* potassium chromium titanium telluride (K2Cr2TiTe6) [C2/m]: r²SCAN+rVV10 formation energy relative to the convex hull 17 meV/atom, cohesive energy per atom 3.46 eV atom⁻¹, total density of states (TDOS) at EF 0.08 per eV per atom, band value of the electronic specific heat coefficient 2.1 mJ/(mol K²), calculated density 4.85 g cm⁻³, spin-orbit-corrected formation energy per atom -0.795 eV atom⁻¹
* YSc2Ga4 [Immm]: r2SCAN formation energy relative to the convex hull 12 meV/atom, cohesive energy per atom 4.07 eV atom⁻¹, total density of states (TDOS) at EF 0.61 per eV per atom, band value of the electronic specific heat coefficient 10.01 mJ/(mol K²), calculated density 5.32 g cm⁻³
* scandium iron germanide (Sc6Fe2Ge) [Immm]: r2SCAN formation energy relative to the convex hull 98 meV/atom, cohesive energy per atom 4.38 eV atom⁻¹, total density of states (TDOS) at EF 0.72 per eV per atom, band value of the electronic specific heat coefficient 15.30 mJ/(mol K²), calculated density 4.20 g cm⁻³
* Hf4MnRu3 [P4/mmm]: r2SCAN formation energy relative to the convex hull 37 meV/atom, cohesive energy per atom 6.59 eV atom⁻¹, total density of states (TDOS) at EF 0.42 per eV per atom, band value of the electronic specific heat coefficient 7.92 mJ/(mol K²), calculated density 13.45 g cm⁻³, spin-orbit-corrected formation energy per atom -0.657 eV atom⁻¹
* WMoTeSeS2 [P3m1]: r²SCAN+rVV10 formation energy relative to the convex hull 94 meV/atom, cohesive energy per atom 4.92 eV atom⁻¹, total density of states (TDOS) at EF 0.06 per eV per atom, band value of the electronic specific heat coefficient 0.90 mJ/(mol K²), calculated density 7.47 g cm⁻³, spin-orbit-corrected formation energy per atom -0.614 eV atom⁻¹
* Y2PtCu3Ga4 intermetallic [P-4m2]: r2SCAN formation energy relative to the convex hull 35 meV/atom, cohesive energy per atom 4.32 eV atom⁻¹, total density of states (TDOS) at EF 0.46 per eV per atom, band value of the electronic specific heat coefficient 10.7 mJ/(mol K²), calculated density 8.17 g cm⁻³, spin-orbit-corrected formation energy per atom -0.618 eV atom⁻¹
* Sc3NbPd12 intermetallic [P4/mmm]: r2SCAN formation energy relative to the convex hull 0.0 meV/atom, cohesive energy per atom 5.01 eV atom⁻¹, total density of states (TDOS) at EF 0.26 per eV per atom, band value of the electronic specific heat coefficient 9.9 mJ/(mol K²), calculated density 10.03 g cm⁻³
* Na6TlBr8 [Fm-3m]: r²SCAN+rVV10 formation energy relative to the convex hull 32 meV/atom, cohesive energy per atom 2.95 eV atom⁻¹, total density of states (TDOS) at EF 0.11 per eV per atom, band value of the electronic specific heat coefficient 3.9 mJ/(mol K²), calculated density 3.96 g cm⁻³, spin-orbit-corrected formation energy per atom -1.541 eV atom⁻¹
* SrCu2As2 [I4/mmm]: r2SCAN formation energy relative to the convex hull 11 meV/atom, cohesive energy per atom 3.66 eV atom⁻¹, total density of states (TDOS) at EF 0.35 per eV per atom, band value of the electronic specific heat coefficient 4.10 mJ/(mol K²), calculated density 6.38 g cm⁻³ [experiment: Sommerfeld coefficient = 2.2 mJ/(mol K²) (below 3.5 K, by relaxation calorimetry, on a single crystal)]
* Sc4MgCo3 intermetallic [P4/mmm]: r2SCAN formation energy relative to the convex hull 1 meV/atom, cohesive energy per atom 4.27 eV atom⁻¹, total density of states (TDOS) at EF 0.33 per eV per atom, band value of the electronic specific heat coefficient 6.24 mJ/(mol K²), calculated density 4.48 g cm⁻³
* La5Ru2Ag2 [Cmce]: r2SCAN formation energy relative to the convex hull 47 meV/atom, cohesive energy per atom 4.49 eV atom⁻¹, total density of states (TDOS) at EF 0.57 per eV per atom, band value of the electronic specific heat coefficient 12.06 mJ/(mol K²), calculated density 7.49 g cm⁻³
* Cr5CoIr6 intermetallic [Immm]: r2SCAN formation energy relative to the convex hull 12 meV/atom, cohesive energy per atom 5.63 eV atom⁻¹, total density of states (TDOS) at EF 0.77 per eV per atom, band value of the electronic specific heat coefficient 21.7 mJ/(mol K²), calculated density 15.2 g cm⁻³, spin-orbit-corrected formation energy per atom -0.220 eV atom⁻¹
* strontium copper gallium germanide (Sr2Cu3Ga4Ge) [P-4m2]: r2SCAN formation energy relative to the convex hull 81 meV/atom, cohesive energy per atom 3.40 eV atom⁻¹, total density of states (TDOS) at EF 0.38 per eV per atom, band value of the electronic specific heat coefficient 9.0 mJ/(mol K²), calculated density 6.24 g cm⁻³
* BaZn4Ga2 intermetallic [Cmmm]: r2SCAN formation energy relative to the convex hull 92 meV/atom, cohesive energy per atom 2.19 eV atom⁻¹, total density of states (TDOS) at EF 0.30 per eV per atom, band value of the electronic specific heat coefficient 5.04 mJ/(mol K²), calculated density 6.50 g cm⁻³
* Ta2Be3Al intermetallic [P6_3/mmc]: r2SCAN formation energy relative to the convex hull 0.0 meV/atom, cohesive energy per atom 5.47 eV atom⁻¹, total density of states (TDOS) at EF 0.53 per eV per atom, band value of the electronic specific heat coefficient 7.56 mJ/(mol K²), calculated density 9.21 g cm⁻³, spin-orbit-corrected formation energy per atom -0.322 eV atom⁻¹
* cesium thorium plutonium sulfide (Cs2ThPuS4) [P2/m]: r²SCAN+rVV10 formation energy relative to the convex hull 26 meV/atom, cohesive energy per atom 4.96 eV atom⁻¹, total density of states (TDOS) at EF 0.40 per eV per atom, band value of the electronic specific heat coefficient 7.52 mJ/(mol K²), calculated density 5.93 g cm⁻³, spin-orbit-corrected formation energy per atom -1.954 eV atom⁻¹
* Y2NiPt intermetallic [P2_1/m]: r2SCAN formation energy relative to the convex hull 15 meV/atom, cohesive energy per atom 5.49 eV atom⁻¹, total density of states (TDOS) at EF 0.66 per eV per atom, band value of the electronic specific heat coefficient 6.28 mJ/(mol K²), calculated density 8.45 g cm⁻³, spin-orbit-corrected formation energy per atom -0.835 eV atom⁻¹
* Ti12Nb6Ir intermetallic [R-3]: r2SCAN formation energy relative to the convex hull 107 meV/atom, cohesive energy per atom 5.39 eV atom⁻¹, total density of states (TDOS) at EF 0.78 per eV per atom, band value of the electronic specific heat coefficient 34.8 mJ/(mol K²), calculated density 6.58 g cm⁻³, spin-orbit-corrected formation energy per atom -0.023 eV atom⁻¹
* LaY2Bi3 intermetallic [Immm]: r²SCAN+rVV10 formation energy relative to the convex hull 14 meV/atom, cohesive energy per atom 4.61 eV atom⁻¹, total density of states (TDOS) at EF 0.11 per eV per atom, band value of the electronic specific heat coefficient 1.56 mJ/(mol K²), calculated density 7.94 g cm⁻³, spin-orbit-corrected formation energy per atom -1.167 eV atom⁻¹
* lanthanum silver oxide (La2AgO4) [I4/mmm]: r2SCAN formation energy relative to the convex hull 0.0 meV/atom, cohesive energy per atom 5.89 eV atom⁻¹, total density of states (TDOS) at EF 0.08 per eV per atom, band value of the electronic specific heat coefficient 1.26 mJ/(mol K²), calculated density 7.00 g cm⁻³
* Pt4GaSn intermetallic [P4/mmm]: r2SCAN formation energy relative to the convex hull 56 meV/atom, cohesive energy per atom 5.27 eV atom⁻¹, total density of states (TDOS) at EF 0.32 per eV per atom, band value of the electronic specific heat coefficient 4.50 mJ/(mol K²), calculated density 14.94 g cm⁻³, spin-orbit-corrected formation energy per atom -0.419 eV atom⁻¹
* cerium nickel phosphide (CeNiP) [P6_3/mmc]: r2SCAN formation energy relative to the convex hull 7 meV/atom, cohesive energy per atom 5.27 eV atom⁻¹, total density of states (TDOS) at EF 0.74 per eV per atom, band value of the electronic specific heat coefficient 5.25 mJ/(mol K²), calculated density 7.08 g cm⁻³
* ordered Hf0.5Zr0.5Si [Pmn2_1]: r2SCAN formation energy relative to the convex hull 1 meV/atom, cohesive energy per atom 6.26 eV atom⁻¹, total density of states (TDOS) at EF 0.21 per eV per atom, band value of the electronic specific heat coefficient 0.96 mJ/(mol K²), calculated density 7.82 g cm⁻³, spin-orbit-corrected formation energy per atom -0.919 eV atom⁻¹
* La2AgZn7 [P-4m2]: r2SCAN formation energy relative to the convex hull 24 meV/atom, cohesive energy per atom 2.44 eV atom⁻¹, total density of states (TDOS) at EF 0.77 per eV per atom, band value of the electronic specific heat coefficient 18.3 mJ/(mol K²), calculated density 7.09 g cm⁻³